Calculations on NiPtF6 (R-3, no. 148) (ε_biax = +0.75% in the (10-10) plane) with B1WC yield a max. atomic spin moment ms of 1.760 μB. With r²SCAN+rVV10, we obtain for amorphous SiTeS (atomic ratio Si:Te:S = 11:57:32) (remark: a learned potential made the glass; the alloy has partly unmixed) a mass per unit volume of 4.42 g/cm³. Calculations on Y2TaO5 (Cm, no. 8) with r2SCAN yield a theoretical Eg^dir of 1.02 eV. With r2SCAN, we obtain for Ba2V4Te3O18 (C2/c, no. 15) a theoretical direct gap Eg,dir with spin-orbit coupling included of 3.23 eV. Calculations on La2Ag4InGa3 (P-4m2, no. 115) with r2SCAN yield an electron occupation of the 4p subshell per gallium atom of 2.4 and a mean energy of the filled gallium 4p states measured from the Fermi level of -2.26 eV. With MACE-MPA-0 (machine-learned potential), we obtain for SrCaSc2As2O2 (Pm, no. 6) (remark: without LO-TO splitting) an ω_max(Γ) of 473 cm-1. With r²SCAN+rVV10 with HSE06 band edges, we obtain for a Ti2AlN(0001) contact to GdNbO4(110) (remark: this method failed a lab check: a barrier's change between two metals on one substrate; 4f levels left out) an n-SBH of 0.370 eV and a p-SBH of 4.82 eV. Calculations on Cu2RhAl3 (P4/mmm, no. 123) with PBEsol yield an average DOS within approximately ±0.2 eV of the Fermi level of 0.351 states/eV per atom, a C11 of 155.6 GPa, a C12 of 159.3 GPa, a C13 of 131.5 GPa, a C33 of 207.1 GPa and a C44 of 100.6 GPa. Calculations on monoclinic potassium chlorostannate with r²SCAN+rVV10 shifted to the HSE06 gap yield a photon energy at which the direct absorption coefficient reaches 1 μm⁻¹ of 4.46 eV, a theoretical energy difference ΔE (absorption onset minus band gap) of 0.33 eV, a photon energy at which the direct absorption coefficient reaches 10 μm⁻¹ of 4.86 eV, a direct-transition absorption coefficient α(589 nm) of 0.00 per μm and an ideal PCE at 0.5 μm absorber thickness (direct transitions only) of 0.0 %. With r²SCAN+rVV10, we obtain for KLiUSe3 (P2_1/m, no. 11) an atomic volume of 28.2 Å³ per atom. With HSE06, we obtain for rock salt lanthanum monophosphide an atomic volume of 27.7 Å³ per atom. In experiments on LaP (Fm-3m), the volume is 27.18 Å³/atom (diffraction). Calculations on Pd8Sb (I4/mmm) with r2SCAN yield an average Bader charge of Pd of -0.09 e and an average Bader charge of Sb of 0.75 e. With r2SCAN, we obtain for Pr3Ni4Ge4 (Immm) a formation energy from the elements of -0.73 eV atom⁻¹. Calculations on TlAlOS (Pca2_1, no. 29) with r²SCAN+rVV10 yield an energy above the ground-state hull of 66 meV atom⁻¹, an atomisation energy per atom of 4.80 eV atom⁻¹, a theoretical density of 5.83 g/cm³ and a formation energy E_f calculated with spin–orbit coupling (SOC) of -1.760 eV atom⁻¹. Calculations on CaAgSb (Pnma, no. 62) with r2SCAN yield an avg. on-site spring constant k of Ca of 61 N/m, an avg. on-site spring constant k of Ag of 42 N/m and an avg. on-site spring constant k of Sb of 98 N/m. Calculations on the ZrC/H-terminated diamond(001) metal-semiconductor junction with r2SCAN yield an interface energy of 2.16 J/m2. Calculations on Ti5Al (P-62m, no. 189) with r2SCAN yield a Vzz(Al) of -0.47 ×10²¹ V/m², a quadrupole asymmetry parameter for aluminum of 0.00, an Al NQCC (absolute value) of 1.67 MHz and a highest pure quadrupole resonance frequency of aluminum of 0.502 MHz. Calculations on inverse spinel magnesium gallium oxide (P4_122, no. 91) (absolute temperature 300 K) with r2SCAN yield a frequency ω at which the normalized cumulative κL of 100 nm grains reaches 50% of 107 cm-1 and a frequency ω at which the normalized cumulative κL of 100 nm grains reaches 90% of 218 cm-1. Calculations on In6PAs5 (P3m1) with PET-MAD-S 1.6+D3(BJ) (machine-learned potential) yield a wavenumber of the lowest-lying optical phonon at the Brillouin zone centre (negative if imaginary) of 28.21 cm-1, an average lattice thermal conductivity at 300 K of 21.01 W/(m K), an in-plane (⊥ c) lattice thermal conductivity at 300 K of 21.32 W/(m K), a c-axis lattice thermal conductivity at 300 K of 20.38 W/(m K) and a mean κ_lat of the monoisotopic crystal at T = 300 K of 21.04 W/(m K). With HSE06, we obtain for BaGeSi3O9 (P-6c2, no. 188) a theoretical Eg^dir of 6.22 eV and a theoretical band gap with SOC of 6.00 eV. With r²SCAN+U, we obtain for LiMoO2 (C2/m) a magnetic polarization J of 0.00 T and an energy by which FM order is favored over the best competing order of -229 meV per magnetic atom. Calculations on tetragonal thallium indium telluride with HSE06 yield a theoretical minimum direct band gap of 1.200 eV. With r2SCAN, we obtain for CsAc(SeO3)2 (C2/c, no. 15) an energy above the ground-state hull of 7 meV atom⁻¹, an atomisation energy per atom of 4.56 eV atom⁻¹, a theoretical density of 5.18 g/cm³ and a formation energy E_f calculated with spin–orbit coupling (SOC) of -1.923 eV atom⁻¹. With r2SCAN, we obtain for the (11-20) surface of ordered Rb2S0.5Se0.5 (R-3m, no. 166) (film thickness 8.3 Å) a surface electron affinity χ of 1.51 eV.